| Formula | Space group | Method | Result | experiment |
|---|---|---|---|---|
| orthorhombic iron thiosilicate (Fe2SiS4) | Pnma, No. 62 | r²SCAN | G-modulus 34.5 GPa; elastic modulus 88.9 GPa; Poisson ratio (ν) 0.29; ρ 3.49 g/cm^3; B 69.5 GPa; elastic anisotropy index Aᵁ 0.29 | - |
| monoclinic C15H22O | P21, No. 4 | r²SCAN+rVV10 | G-modulus 4.7 GPa; elastic modulus 12.4 GPa; Poisson ratio (ν) 0.33; ρ 1.20 g/cm^3; B 11.7 GPa; elastic anisotropy index Aᵁ 0.62 | - |
| triclinic AgBSe2 | P-1, No. 2 | r²SCAN+rVV10 | G-modulus 7.1 GPa; elastic modulus 19.0 GPa; Poisson ratio (ν) 0.34; ρ 4.98 g/cm^3; B 18.4 GPa; elastic anisotropy index Aᵁ 3.7 | - |
| hexagonal FeP2Zr6 | P-62m, No. 189 | r²SCAN | G-modulus 64.6 GPa; elastic modulus 165 GPa; Poisson ratio (ν) 0.28; ρ 6.55 g/cm^3; B 123 GPa; elastic anisotropy index Aᵁ 0.24 | - |
| hexagonal Ba3Se5Si | P63mc, No. 186 | r²SCAN | G-modulus 11 GPa; elastic modulus 30 GPa | - |
| hexagonal Mg3Pd2PtSc3 | P-62m, No. 189 | r²SCAN | G-modulus 23.2 GPa; elastic modulus 64.0 GPa; Poisson ratio (ν) 0.38; ρ 5.94 g/cm^3; B 90.8 GPa; elastic anisotropy index Aᵁ 0.31 | - |
| monoclinic FeK3O3 | C2/m, No. 12 | r²SCAN+U | G-modulus 18.6 GPa; elastic modulus 48.8 GPa; Poisson ratio (ν) 0.31; ρ 2.94 g/cm^3; B 42.1 GPa; elastic anisotropy index Aᵁ 1.2 | - |
| tetragonal BiInPd14 | P4/mmm, No. 123 | r²SCAN | G-modulus 40.3 GPa; elastic modulus 112 GPa; Poisson ratio (ν) 0.39; ρ 12 g/cm^3; B 168 GPa; elastic anisotropy index Aᵁ 2.5 | - |
| hexagonal CoRu3 | P63/mmc, No. 194 | r²SCAN | G-modulus 155 GPa; elastic modulus 395 GPa; Poisson ratio (ν) 0.27; ρ 11.8 g/cm^3; B 289 GPa; elastic anisotropy index Aᵁ 0.11 | - |
| tetragonal Al5CrCu2Mn4Si6 | P4mm, No. 99 | r²SCAN | G-modulus 118 GPa; elastic modulus 289 GPa | - |
| orthorhombic O5SSi | P212121, No. 19 | r²SCAN | G-modulus 58 GPa; elastic modulus 147 GPa | - |
| monoclinic As3CuSn2 | Cc, No. 9 | r²SCAN+rVV10 | G-modulus 32.5 GPa; elastic modulus 83.8 GPa; Poisson ratio (ν) 0.29; ρ 5.77 g/cm^3; B 65.6 GPa; elastic anisotropy index Aᵁ 0.64 | - |
| trigonal As3LaY2 | P-3m1, No. 164 | r²SCAN+rVV10 | G-modulus 52.3 GPa; elastic modulus 129 GPa; Poisson ratio (ν) 0.23; ρ 5.75 g/cm^3; B 79.0 GPa; elastic anisotropy index Aᵁ 0.62 | - |
| triclinic C8H5CuN7O2 | P-1, No. 2 | r²SCAN+rVV10 | G-modulus 8.7 GPa; elastic modulus 22.9 GPa; Poisson ratio (ν) 0.32; ρ 1.97 g/cm^3; B 14.7 GPa; elastic anisotropy index Aᵁ 5.9 | - |
| tetragonal BFeLaN | P4/nmm, No. 129 | r²SCAN | G-modulus 69.6 GPa; elastic modulus 179 GPa; Poisson ratio (ν) 0.29; ρ 6.82 g/cm^3; B 140 GPa; elastic anisotropy index Aᵁ 1.6 | - |
| triclinic CoNi2O6Sb | P1, No. 1 | r²SCAN+U | G-modulus 84.7 GPa; elastic modulus 222 GPa; Poisson ratio (ν) 0.31; ρ 6.30 g/cm^3; B 194 GPa; elastic anisotropy index Aᵁ 0.04 | - |
| orthorhombic GeHfMn | Pnma, No. 62 | r²SCAN | G-modulus 88 GPa; elastic modulus 216 GPa | - |
| LiNbO3-type magnesium titanium trioxide | - | r²SCAN | G-modulus 89.7 GPa; elastic modulus 230 GPa; Poisson ratio (ν) 0.28; ρ 3.92 g/cm^3; B 174 GPa; elastic anisotropy index Aᵁ 0.39 | MgTiO3 (R-3): density = 3.91 g/cm³ (single crystal, synthetic crystals, specific gravity), bulk modulus = 161 GPa (single crystal, high-pressure single-crystal X-ray diffraction) |
| MgCd2ZnO4 | Imma | r²SCAN | G-modulus 65.0 GPa; elastic modulus 172 GPa; Poisson ratio (ν) 0.32; ρ 6.98 g/cm^3; B 161 GPa; elastic anisotropy index Aᵁ 0.16 | - |
| tetragonal CuMg3Sc4 | P4/mmm, No. 123 | r²SCAN | G-modulus 30.4 GPa; elastic modulus 77.4 GPa; Poisson ratio (ν) 0.27; ρ 3.00 g/cm^3; B 55.8 GPa; elastic anisotropy index Aᵁ 2.6 | - |
| orthorhombic AlLa2Rh | Amm2, No. 38 | r²SCAN | G-modulus 15.5 GPa; elastic modulus 42.5 GPa; Poisson ratio (ν) 0.37; ρ 6.47 g/cm^3; B 53.8 GPa; elastic anisotropy index Aᵁ 1.0 | - |
| monoclinic C10H7N3O5Zn | Cc, No. 9 | r²SCAN+rVV10 | G-modulus 14.7 GPa; elastic modulus 38.3 GPa; Poisson ratio (ν) 0.30; ρ 2.13 g/cm^3; B 19.6 GPa; elastic anisotropy index Aᵁ 3.6 | - |
| orthorhombic CuPd3Y3 | Imm2, No. 44 | r²SCAN | G-modulus 26.9 GPa; elastic modulus 73.4 GPa; Poisson ratio (ν) 0.37; ρ 7.26 g/cm^3; B 90.0 GPa; elastic anisotropy index Aᵁ 0.42 | - |
| CsTa(PO4)2 | P-3 | r²SCAN+rVV10 | G-modulus 26 GPa; elastic modulus 58 GPa | - |